Simulation summary

crystal; space group; case; theory; remark; result; lab value
C54 TiSi2; Fddd; -1.2% uniaxial strain along [100]; PBEsol+DMFT; -; electronic heat capacity coefficient γ 2.919 mJ/(mol K²); TiSi2 (Fddd): Sommerfeld coefficient = 3.36 mJ/(mol K²) (from 1.6 to 22 K, from the heat capacity, on a single crystal)
BaCu2Zn2As3; No. 63; -; r²SCAN; -; "energy above hull 34 meV/atom; cohesive energy 3.18 eV/atom; states at Fermi level 0.31 per eV per atom; unenhanced Sommerfeld coefficient 5.84 mJ/(mol K²); density 6.49 g/cm³"; -
Ag3CrCl8; No. 21; -; r²SCAN+U+rVV10; -; "energy above hull 38 meV/atom; states at Fermi level 0.55 per eV per atom; unenhanced Sommerfeld coefficient 15.6 mJ/(mol K²); density 3.89 g/cm³"; -
CuGaTeSe; R3m; -; r²SCAN+rVV10; -; "vibrational entropy (50 K) 24.8 J/(mol K); vibrational entropy (100 K) 63.2 J/(mol K); vibrational entropy (200 K) 120.4 J/(mol K); vibrational entropy (298 K) 157.6 J/(mol K); vibrational entropy (600 K) 226.0 J/(mol K); vibrational entropy (1000 K) 276.4 J/(mol K)"; -
Na2BaSiO4; I-42m; -; a learned potential, harmonic, on a structure that the potential relaxed and DFT didn't; -; "ratio of the lowest phonon gap's upper edge to its lower (1 if there is no gap) by a learned potential 1.05; zero-point energy by a learned potential 67.4 meV per atom; vibrational entropy at 298 K by a learned potential 174.4 J/(mol K)"; -
HfV2SSe5; No. 156; -; PBEsol+DMFT; -; electronic heat capacity coefficient γ 40.131 mJ/(mol K²); -
Mn3GaN; No. 123; -; PBEsol+DMFT; not the ground state; electronic heat capacity coefficient γ 64.45 mJ/(mol K²); -
Ho5PdSb2; No. 62; -; r²SCAN+rVV10; -; "energy above hull 0.0 meV/atom; states at Fermi level 0.55 per eV per atom; unenhanced Sommerfeld coefficient 10.32 mJ/(mol K²); density 9.33 g/cm³; net moment without 4f moments 0.91 μB per formula unit; formation energy with spin-orbit coupling -0.979 eV/atom"; -
ScCuAl; No. 189; -; r²SCAN; -; "energy above hull 0.0 meV/atom; cohesive energy 4.33 eV/atom; states at Fermi level 0.37 per eV per atom; unenhanced Sommerfeld coefficient 2.58 mJ/(mol K²); density 4.55 g/cm³"; -
BaAgP; No. 187; -; r²SCAN; -; "lowest optical phonon at the zone centre (negative if imaginary) 94.96 cm⁻¹; mean linear thermal expansion coefficient at 300 K 15.12 10⁻⁶/K; thermal expansion coefficient across the c axis at 300 K 13.43 10⁻⁶/K; thermal expansion coefficient along the c axis at 300 K 18.49 10⁻⁶/K; mean Grüneisen parameter at 300 K 1.648; heat capacity at constant pressure at 300 K 73.44 J/(mol K)"; -
Si0.54Al0.24Y0.22O1.332N0.292 glass; -; -; r²SCAN+rVV10; a learned potential made the glass; "vibrational entropy at 300 K 1.78 k_B per atom; zero-point energy 93.6 meV/atom"; -
YAu4In3; No. 166; -; r²SCAN; -; "energy above hull 91 meV/atom; cohesive energy 3.58 eV/atom; states at Fermi level 0.40 per eV per atom; unenhanced Sommerfeld coefficient 7.60 mJ/(mol K²); density 12 g/cm³; formation energy with spin-orbit coupling -0.454 eV/atom"; -
TlInCuCl2Br2; No. 63; -; PBEsol+DMFT; -; electronic heat capacity coefficient γ 7.189 mJ/(mol K²); -
MgCu2Zn; No. 225; -; r²SCAN, quasi-harmonic to first order, at constant pressure, with the electrons' part, if any; -; heat capacity at constant pressure at 300 K by r2SCAN 98.4 J/(mol K); -
La2In3Ga; No. 69; -; r²SCAN; -; "energy above hull 39 meV/atom; cohesive energy 3.65 eV/atom; states at Fermi level 0.46 per eV per atom; unenhanced Sommerfeld coefficient 6.54 mJ/(mol K²); density 6.77 g/cm³"; -
ScAgNiGa; No. 186; -; PBEsol+DMFT; -; electronic heat capacity coefficient γ 6.356 mJ/(mol K²); -
V3FeAl2C2; P3m1; +2% biaxial strain in the (0001) plane; PBEsol+DMFT; -; electronic heat capacity coefficient γ 61.224 mJ/(mol K²); -
Y3Au4Ge2Si2; No. 71; -; r²SCAN; -; "energy above hull 33 meV/atom; cohesive energy 4.67 eV/atom; states at Fermi level 0.17 per eV per atom; unenhanced Sommerfeld coefficient 4.4 mJ/(mol K²); density 9.76 g/cm³; formation energy with spin-orbit coupling -0.767 eV/atom"; -
Be16SnGe15As32; P-4; -; r²SCAN, harmonic; -; "ratio of the lowest phonon gap's upper edge to its lower (1 if there is no gap) by r2SCAN 1.06; zero-point energy by r2SCAN 48.7 meV per atom; vibrational entropy at 298 K by r2SCAN 1664 J/(mol K)"; -
HfNi7; No. 187; -; PBEsol+DMFT; -; electronic heat capacity coefficient γ 63.568 mJ/(mol K²); -
WCoB; No. 62; -; r²SCAN, quasi-harmonic to first order, at constant pressure, with the electrons' part, if any; -; heat capacity at constant pressure at 300 K by r2SCAN 61.2 J/(mol K); -
Nd3GaO6; Cmc21; -; r²SCAN; -; "vibrational entropy (50 K) 16 J/(mol K); vibrational entropy (100 K) 59 J/(mol K); vibrational entropy (200 K) 148 J/(mol K); vibrational entropy (298 K) 222 J/(mol K); vibrational entropy (600 K) 377 J/(mol K); vibrational entropy (1000 K) 500 J/(mol K)"; -
Zn2Sc2O5; No. 160; -; r²SCAN, quasi-harmonic to first order, at constant pressure, with the electrons' part, if any; -; heat capacity at constant pressure at 300 K by r2SCAN 178.2 J/(mol K); -
PuZrB4; No. 191; -; r²SCAN; -; "energy above hull 0.0 meV/atom; cohesive energy 6.40 eV/atom; states at Fermi level 0.30 per eV per atom; unenhanced Sommerfeld coefficient 4.26 mJ/(mol K²); density 9.45 g/cm³; formation energy with spin-orbit coupling -0.807 eV/atom"; -
La2Au2Sb; P4/mbm; -; r²SCAN+rVV10; -; "energy above hull 129 meV/atom; cohesive energy 4.77 eV/atom; states at Fermi level 0.44 per eV per atom; unenhanced Sommerfeld coefficient 5.20 mJ/(mol K²); density 9.97 g/cm³; formation energy with spin-orbit coupling -1.007 eV/atom"; -
MnRu6Al5; Cmmm; -; r²SCAN; -; "energy above hull 3 meV/atom; cohesive energy 5.55 eV/atom; states at Fermi level 0.67 per eV per atom; unenhanced Sommerfeld coefficient 18.8 mJ/(mol K²); density 8.33 g/cm³"; -
Cu2AuGa; No. 119; -; r²SCAN; -; "energy above hull 22 meV/atom; cohesive energy 3.61 eV/atom; states at Fermi level 0.30 per eV per atom; unenhanced Sommerfeld coefficient 2.88 mJ/(mol K²); density 11.84 g/cm³; formation energy with spin-orbit coupling -0.114 eV/atom"; -
C6H6CuN2O4; No. 15; -; r²SCAN+rVV10; -; "vibrational entropy (50 K) 21 J/(mol K); vibrational entropy (100 K) 72 J/(mol K); vibrational entropy (200 K) 165 J/(mol K); vibrational entropy (298 K) 241 J/(mol K); vibrational entropy (600 K) 424 J/(mol K); vibrational entropy (1000 K) 602 J/(mol K)"; -
CdI2-type GeI2; -; -; r²SCAN+rVV10; -; "vibrational entropy (50 K) 35.1 J/(mol K); vibrational entropy (100 K) 75.6 J/(mol K); vibrational entropy (200 K) 123.9 J/(mol K); vibrational entropy (298 K) 153.0 J/(mol K); vibrational entropy (600 K) 204.9 J/(mol K); vibrational entropy (1000 K) 243.0 J/(mol K)"; standard entropy = 32 cal/(mol K) (298.15 K)
PdF3; No. 167; -; PBEsol+DMFT; -; electronic heat capacity coefficient γ 12.308 mJ/(mol K²); -
NiAuIn4; No. 123; -; GGA-PBEsol; -; "mean linear thermal expansion coefficient at 300 K 15.28 10⁻⁶/K; mean Grüneisen parameter at 300 K 2.025; heat capacity at constant pressure at 300 K 151.14 J/(mol K); entropy at 298.15 K 255.06 J/(mol K)"; -
B19 MoIr; Pmma; -; r²SCAN; -; "energy above hull 0.0 meV/atom; cohesive energy 6.72 eV/atom; states at Fermi level 0.65 per eV per atom; unenhanced Sommerfeld coefficient 3.04 mJ/(mol K²); density 16.24 g/cm³; formation energy with spin-orbit coupling -0.341 eV/atom"; -